Calculated properties

formula, symmetry, system, experimental value, theory, remark, result
IrGa3, P42/mnm, -, -, HSE06+SOC, -, S_undoped(300 K) 39 uV/K; S_undoped(600 K) 30 uV/K; S_undoped(900 K) 2 uV/K
cobalt palladium telluride CoPd3Te8, "C2/m, no. 12", -, -, r2SCAN+rVV10, -, cobalt 3d occupation number per atom 8.0; EF-referenced center of mass of the occupied Co 3d partial DOS -1.81 eV; palladium 4d occupation number per atom 9.1; EF-referenced center of mass of the occupied Pd 4d partial DOS -3.85 eV; tellurium 5s occupation number per atom 1.9; EF-referenced center of mass of the occupied Te 5s partial DOS -11.68 eV
chalcopyrite CuInTe2(110)/tetragonal CdSnAs2(110), -, -, -, r2SCAN+rVV10 with dielectric-dependent hybrid r2SCAN band edges, not checked against measurements, VBO (CuInTe2 − CdSnAs2) 0.19 eV; CBO (CuInTe2 − CdSnAs2) 0.78 eV
rubidium cadmium yttrium fluoride RbCdYF6, "P312, no. 149", at the lattice parameters of RbCdBiF6, -, DFT-r2SCAN, without LO-TO splitting, ω_max(Γ) 441 cm-1
B2 HfRu, -, -, formation enthalpy = -183.6 kJ/mol (calorimetry), "PET-MAD (a learned potential that was trained on r2SCAN), at its own relaxed structure and not DFT's", -, formation energy -0.88 eV/atom
8H-ZnS, P63mc, -, -, DFT-HSE06, -, "HSE06 BTE lattice thermal conductivity κL in the best-conducting direction at 300 K 31.70 W m-1 K-1; ΔκL/κL from natural to isotopically pure composition (HSE06, 300 K) 8.7 %"
C20H24Cl4N2O4Pd, P-1, -, -, DFT-HSE06, -, computed energy band gap 2.94 eV
Al4AsS3, I4/mmm, "+3.6% uniaxial strain along [001], other dimensions held", -, DFT-PBEsol, -, lowest optical phonon frequency at Γ (imaginary shown as negative) -72.59 cm-1